Simulation summary

At the r²SCAN level, HfFeCoSn [F-43m] shows an energy above the ground-state hull of 76 meV per atom, a crystal binding energy relative to isolated atoms of 4.99 eV per atom, a D(EF) of 0.30 per eV per atom, a γ_bare of 2.84 mJ/(mol K²), a density ρ of 11.23 g/cm3 and an E_form (SOC) of -0.234 eV per atom.
At the r²SCAN level, Co3Ni3Si2 [R3m] shows an energy above the ground-state hull of 97 meV per atom, a crystal binding energy relative to isolated atoms of 4.95 eV per atom, a D(EF) of 0.87 per eV per atom, a γ_bare of 16.32 mJ/(mol K²) and a density ρ of 7.98 g/cm3.
According to r²SCAN+rVV10, Bi2CoLa5 [Pbam] has an energy above the ground-state hull of 0.0 meV per atom, a crystal binding energy relative to isolated atoms of 4.62 eV per atom, a D(EF) of 0.69 per eV per atom, a γ_bare of 12.96 mJ/(mol K²), a density ρ of 7.70 g/cm3 and an E_form (SOC) of -0.706 eV per atom.
According to r²SCAN, Al2CaMg3 [C2/m] has an energy above the ground-state hull of 100 meV per atom, a crystal binding energy relative to isolated atoms of 2.48 eV per atom, a D(EF) of 0.39 per eV per atom, a γ_bare of 5.46 mJ/(mol K²) and a density ρ of 2.01 g/cm3.
At the r²SCAN level, InOSrY2 [P4/mmm] shows an energy above the ground-state hull of 101 meV per atom, a crystal binding energy relative to isolated atoms of 4.54 eV per atom, a D(EF) of 0.42 per eV per atom, a γ_bare of 4.95 mJ/(mol K²) and a density ρ of 5.60 g/cm3.
According to r²SCAN, P2Pd8Zn3 [Cmmm] has an energy above the ground-state hull of 70 meV per atom, a crystal binding energy relative to isolated atoms of 3.86 eV per atom, a D(EF) of 0.23 per eV per atom, a γ_bare of 7.0 mJ/(mol K²) and a density ρ of 9.39 g/cm3.
At the r²SCAN level, AlLa2Sn2 [C2/m] shows an energy above the ground-state hull of 26 meV per atom, a crystal binding energy relative to isolated atoms of 4.35 eV per atom, a D(EF) of 0.28 per eV per atom, a γ_bare of 3.35 mJ/(mol K²), a density ρ of 6.11 g/cm3 and an E_form (SOC) of -0.758 eV per atom.
At the r²SCAN level, Hf3Ni2Zn9 [Immm] shows an energy above the ground-state hull of 27 meV per atom, a crystal binding energy relative to isolated atoms of 3.24 eV per atom, a D(EF) of 0.40 per eV per atom, a γ_bare of 13.2 mJ/(mol K²), a density ρ of 9.87 g/cm3 and an E_form (SOC) of -0.261 eV per atom.
According to r²SCAN+rVV10, Bi5CaY4 [Immm] has an energy above the ground-state hull of 25 meV per atom, a crystal binding energy relative to isolated atoms of 4.31 eV per atom, a D(EF) of 0.24 per eV per atom, a γ_bare of 5.8 mJ/(mol K²), a density ρ of 7.57 g/cm3 and an E_form (SOC) of -1.076 eV per atom.
According to r²SCAN, Hf4InN2Zn [P-6m2] has an energy above the ground-state hull of 41 meV per atom, a crystal binding energy relative to isolated atoms of 5.96 eV per atom, a D(EF) of 0.31 per eV per atom, a γ_bare of 5.92 mJ/(mol K²), a density ρ of 11.88 g/cm3 and an E_form (SOC) of -1.095 eV per atom.
When Pd2SnU2 (P4/mbm) is measured, the Sommerfeld coefficient is 203 mJ/(mol K²) (from the specific heat). At the r²SCAN level, Pd2SnU2 [P4/mbm] shows an energy above the ground-state hull of 27 meV per atom, a crystal binding energy relative to isolated atoms of 4.98 eV per atom, a D(EF) of 1.00 per eV per atom, a γ_bare of 11.80 mJ/(mol K²), a density ρ of 11.77 g/cm3 and an E_form (SOC) of -0.505 eV per atom.
According to r²SCAN, Hf3Zr2Al [Cmmm] has an energy above the ground-state hull of 69 meV per atom, a crystal binding energy relative to isolated atoms of 5.81 eV per atom, a D(EF) of 0.94 per eV per atom, a γ_bare of 13.32 mJ/(mol K²), a density ρ of 9.65 g/cm3 and an E_form (SOC) of -0.137 eV per atom.
At the r²SCAN+rVV10 level, BiSrZr [P4/nmm] shows an energy above the ground-state hull of 86 meV per atom, a crystal binding energy relative to isolated atoms of 4.18 eV per atom, a D(EF) of 0.33 per eV per atom, a γ_bare of 2.34 mJ/(mol K²), a density ρ of 7.09 g/cm3 and an E_form (SOC) of -0.662 eV per atom.
According to r²SCAN, GePd5Sc [P4/mmm] has an energy above the ground-state hull of 0.0 meV per atom, a crystal binding energy relative to isolated atoms of 4.81 eV per atom, a D(EF) of 0.17 per eV per atom, a γ_bare of 2.87 mJ/(mol K²) and a density ρ of 9.68 g/cm3.
Experimentally, Nd3Te4 (I-43d) has a density of 7.41 g/cm³ (cubic, theoretical density). According to r²SCAN+rVV10, Nd3Te4 [I-43d] (remark: 4f levels left out) has an energy above the ground-state hull of 41 meV per atom, a D(EF) of 0.67 per eV per atom, a γ_bare of 11.06 mJ/(mol K²), a density ρ of 7.30 g/cm3 and an E_form (SOC) of -1.684 eV per atom.
According to r²SCAN, InRu2Sn [Fm-3m] has an energy above the ground-state hull of 62 meV per atom, a crystal binding energy relative to isolated atoms of 4.65 eV per atom, a D(EF) of 0.32 per eV per atom, a γ_bare of 3.00 mJ/(mol K²), a density ρ of 11.08 g/cm3 and an E_form (SOC) of -0.080 eV per atom.